LaMgCu (P$\bar{6}$2m) was studied in DFT-r2SCAN, where its phonon-limited resistivity at 300 K along the most conductive direction (r2SCAN) equals 65.54 micro-ohm cm, its ratio of the largest to the smallest principal resistivity calculated with r2SCAN equals 1.59, its phonon-limited resistivity at 77 K from the Ziman formula (r2SCAN) equals 18.59 micro-ohm cm, its r2SCAN phonon-limited TCR at 300 K equals 0.344 % per K, its Drude momentum relaxation time at T = 300 K calculated with r²SCAN equals 5.3 fs and its r2SCAN plasma frequency equals 3.25 eV.
Sn$_7$Ge$_4$Si (P3m1) (+1.6% biaxial strain in the (0001) plane) was studied in DFT-r2SCAN, where its ε$_⊥$ (normal to the (0001) plane) equals -0.804 %.
Sc5Cu4Zn (P4/mmm) was studied in DFT-r2SCAN, where its DOS at the Fermi level equals 0.64 per eV per atom.
Within DFT-r2SCAN, a neutral In vacancy in Ti$_3$NbIn$_2$N$_2$ (P3m1) (In-rich) is found to have an E$_f$ of 1.57 eV.
Zr$_4$Rh (Cc) was studied in DFT-r2SCAN, where its unscreened intraband plasma energy equals 2.52 eV, its minimum unscreened ħω_p over polarizations equals 2.13 eV, its lowest plasmon energy ħω_pl equals 15.06 eV, its plasmonic quality factor −ε$_1$/ε$_2$ at 633 nm equals 0.24, its percentage of solar radiation absorbed by an opaque slab equals 37 % and its visible light transmission (VLT) through a 10 nm film equals 19 %.
Within r2SCAN+rVV10, amorphous Si95B5 oxynitride with 5% N (remark: a learned potential made the glass; the cells have voids) is found to have a mass per unit volume of 2.27 g/cm3.
Cu$_2$Sb$_2$S$_5$ (C2/m) was studied in r2SCAN+rVV10, where its B$_0$ equals 38 GPa.
Within DFT-HSE06, Sb substituting for Te in Hg3STe2 (C2) (1 in 8) is found to have a calculated largest eigenvalue gap in the neighborhood of the Fermi level of 0.938 eV and a calculated E$_{LUMO}$ − E$_{HOMO}$ of 0.000 eV.
BeCN$_2$ (I$\bar{4}$2d) (at 300 K) was studied in DFT-r2SCAN, where its lattice thermal conductivity (k$_L$) equals 25 W m⁻¹ K⁻¹, its κ$_L$ (isotopically pure) equals 25 W m⁻¹ K⁻¹, its lattice thermal conductivity at a crystallite size of 100 nm equals 15 W m⁻¹ K⁻¹, its lattice thermal diffusivity equals 10 mm²/s, its volumetric heat capacity at constant volume equals 2.40 MJ/(m³ K) and its anharmonic phonon linewidth as a percentage of phonon frequency (weighted by heat capacity) equals 0.69.
The (11$\bar{2}$0) face of CsPtF$_6$ (R$\bar{3}$m) (8.0 Å film) was studied in DFT-HSE06 (remark: doubtful: it includes the strain energy of another functional's geometry), where its surface energy equals 0.02 J m⁻².
NaScHfO4 (Pmc21) was studied in DFT-HSE06, where its calculated lowest direct bandgap equals 5.83 eV.
C$_2$H$_8$Li$_2$N$_8$O$_8$ (C2/c) was studied in r2SCAN+rVV10, where its B$_0$ equals 36 GPa.
Zr2Rh3Si (R-3m) was studied in DFT-r2SCAN, where its volume per atom equals 15.9 Å³/atom.
Pd$_{14}$CuAg (Amm2) was studied in DFT-r2SCAN, where its unscreened plasma frequency equals 5.09 eV, its Fermi velocity v$_F$ (rms) equals 3.80 ×10⁵ m/s, its ρλ equals 8.90 ×10⁻¹⁶ Ω m², its smallest intraband plasma frequency equals 4.52 eV, its largest principal plasma frequency equals 5.52 eV and its ρλ along the most favorable axis equals 7.59 ×10⁻¹⁶ Ω m².
Al incorporated on the Ti sublattice in Hf$_3$TiO$_8$ (P$\bar{1}$) (in the growth that favours it most) was studied in r2SCAN with HSE06 band edges, where its defect formation energy at the valence band maximum (q = +1) equals 1.40 eV, its defect formation energy at the valence band maximum (q = 0) equals 1.98 eV and its defect formation energy at the valence band maximum (q = -1) equals 3.02 eV.
Within DFT-PBEsol, the (110) face of PtPd$_3$Au$_2$ (P4/mmm) (11.9 Å film) is found to have a WF of 5.41 eV.
Ta$_3$WRu$_2$ (Imma) was studied in DFT-r2SCAN, where its shear modulus G equals 113 GPa, its elastic modulus equals 297 GPa, its Poisson's ratio (μ) equals 0.32, its theoretical density equals 16 g/cm3, its bulk modulus B equals 270 GPa and its universal anisotropy index (5G_V/G$_R$ + K$_V$/K$_R$ − 6) equals 0.05.
InAlP$_2$ (P3m1) was studied in GW (G₀W₀@r2SCAN), where its calculated band gap equals 2.30 eV. In experiments on In0.5Al0.5P (zincblende random alloy, F-43m), the smallest direct gap is 2.6 eV (film, low-temperature optical absorption).
C$_7$H$_8$Cu$_2$N$_{16}$ (P$\bar{1}$) was studied in r2SCAN+rVV10, where its volume per atom equals 10.9 Å³/atom.
Within DFT-r2SCAN, Ni5Pt2Cu (I4/mmm) is found to have a volume per atom of 12.0 Å³/atom.
Sn(100) on top of SrF$_2$(111) (fluorite type) was studied in r2SCAN+rVV10 (remark: this method failed a lab check: a work of adhesion's change between two substrates), where its interfacial work of separation equals 0.31 J m⁻², its adhesion work (no more than twice the surface energy of the metal) equals 0.31 J m⁻² and its contact angle θ equals 119 °.
Mo on Hf's site in HfO2 (Pca21) was studied in r2SCAN with HSE06 band edges, where its unpaired-spin count for q = +2 equals 0.00, its unpaired-spin count for q = +1 equals 1, its unpaired-spin count for q = 0 equals 2, its unpaired-spin count for q = -1 equals 3, its unpaired-spin count for q = -2 equals 2 and its unpaired-spin count for q = -3 equals 1.
Within DFT-r2SCAN, HfZr$_{12}$Bi$_3$ (Pmmm) is found to have an average QTAIM atomic volume of Hf of 25.3 Å³, an average QTAIM atomic volume of Zr of 20.7 Å³ and an average QTAIM atomic volume of Bi of 31.9 Å³.
Within DFT-r2SCAN, Sc$_5$Co$_4$Al (P4/mmm) is found to have a theoretical density of 4.94 g/cm3.
Th2N2S (P-3m1) was studied in r2SCAN with the gap of HSE06, with independent particles, where its max. principal RI (λ = 1550 nm) equals 2.62.
Within r2SCAN+rVV10, hexagonal PtSn(10$\bar{1}$1) on top of tetragonal Ta$_3$B$_2$(100) is found to have an interfacial work of separation of 4.31 J m⁻², a shortest distance across the interface of 2.17 angstrom and a contact potential difference of 1.31 eV.
BiSc$_6$Se$_5$ (C2/m) was studied in DFT-r2SCAN, where its DOS at the Fermi level equals 0.54 per eV per atom.
Pd$_2$AgZn (Fm$\bar{3}$m) was studied in DFT-PBEsol, where its electronic density of states near the Fermi level (within about 0.2 eV) equals 0.190 states/eV per atom and its avg. Fermi velocity v$_F$ equals 9.408 10⁵ m/s.
Within r2SCAN+rVV10, AuSn$_2$Bi (Cmcm) is found to have an elastic stiffness C44 of 22.4 GPa, an elastic stiffness C55 of 11.2 GPa and an elastic stiffness C66 of 1.1 GPa.
Within DFT-r2SCAN, Ca2AgAu4Al3 (P-4m2) is found to have a 4d-projected electron count per Ag site in the occupied bands of 9.8, an E$_F$-referenced center of mass of the occupied Ag 4d partial DOS of -4.89 eV, a 5d-projected electron count per Au site in the occupied bands of 9.7, an E$_F$-referenced center of mass of the occupied Au 5d partial DOS of -5.31 eV, a 3p-projected electron count per Al site in the occupied bands of 2.6 and an E$_F$-referenced center of mass of the occupied Al 3p partial DOS of -3.15 eV.
Pb$_5$CdSn$_2$Te$_8$ (Cm) was studied in N12 (remark: doubtful), where its hole eff. mass (directional harmonic avg.) equals 0.218 m0.
The (001) face of Mg$_2$PdF$_8$ (C2/m) (outermost layer 2 F, subsurface MgF$_2$, from the bulk band edges) was studied in DFT-r2SCAN, where its surface ionization potential (IP) equals 9.26 eV.